Measured properties

compound, source, unit cell volume
"LaAlGe (I41md, 12 atoms per cell, diffraction)", lab-measured, "278.8 Å³, or 23.23 Å³ per atom"
"Cu6SnWS8 (kiddcreekite, F-43m, 64 atoms per cell, X-ray diffraction)", lab-measured, "1279 Å³, or 19.99 Å³ per atom"
"RuS2 (Pa-3, Z = 4, diffraction)", lab-measured, "172.8 Å³, or 14.40 Å³ per atom"
"TiCoO3 (R-3, hexagonal axes, 30 atoms per cell, diffraction)", lab-measured, "308.1 Å³, or 10.27 Å³ per atom"
"NiTa2O6 (trirutile, P42/mnm, Z = 2)", lab-measured, "204 Å³, or 11.33 Å³ per atom"
"NbZn2 (MgNi2 type (C36), P63/mmc, 24 atoms per cell)", lab-measured, "360.4 Å³, or 15.02 Å³ per atom"
"YAl20V2 (Fd-3m, 184 atoms per cell, diffraction)", lab-measured, "3073 Å³, or 16.70 Å³ per atom"
"BaF2 (Fm-3m, 12 atoms per cell, powder X-ray diffraction with Rietveld fit)", lab-measured, "237.5 Å³, or 19.79 Å³ per atom"